DFT results

orthorhombic Cu₂Ni in Immm / PET-OMAD-S (machine-learned potential) / GH 60.99 GPa / Hill-averaged Young's modulus 163.7 GPa / ν_VRH 0.342 / aggregate compressional wave velocity VP 5.190 km s⁻¹ / transverse acoustic velocity vT in polycrystalline form 2.545 km s⁻¹ / θD from the mean sound velocity 383.6 K
LiCu2AsSe4 in I-4 / r2SCAN / D_calc 4.97 g/cm³ / energy relative to competing phases 21 meV per atom / atomisation energy per atom 3.19 eV/atom
rhombohedral OsIrLi₂O₆ in R-3 / PET-OMat-S (machine-learned potential) (remark: without LO-TO splitting) / maximum zone-center phonon frequency (no LO-TO splitting) 681 cm^-1
PdTl5Pb2 in I4/m / r2SCAN / energy relative to competing phases 28 meV per atom / density of states at the Fermi level 0.49 per eV per atom
3R-InCuO₂ / r2SCAN / D_calc 6.39 g/cm³ / energy relative to competing phases 21 meV per atom / atomisation energy per atom 4.32 eV/atom
orthorhombic RuMo in Pmma / r2SCAN / cell volume per atom 15 Å^3/atom
tetragonal Pb₅Cs₄ in I4 / r²SCAN with spin-orbit coupling / r2SCAN spin splitting at the valence band maximum 342 meV / r2SCAN spin splitting at the conduction band minimum 41 meV / r²SCAN conduction-band-edge Rashba constant 0.50 eV Å / r²SCAN single-axis weight of the spin polarisation at the bottom of the conduction band 80 % / r2SCAN overall share of conduction-band-edge spins along a single axis 46 %
tetragonal BeCuP in P4/nmm / r2SCAN / magnetic moment per atom 0.0 μB/atom
tetragonal CrPd₃S₄ in P4₂/m / HSE06 / calculated direct band gap 1.70 eV
Ba2CaIr4 in Immm / r2SCAN / E_form -0.2 eV/atom
rutile IrO₂ / r2SCAN / cell volume per atom 11 Å^3/atom [experimental value: volume = 10.68 Å³/atom (diffraction)]
orthorhombic Zr₂LiN₃ in Immm / r2SCAN / energy relative to competing phases -75 meV per atom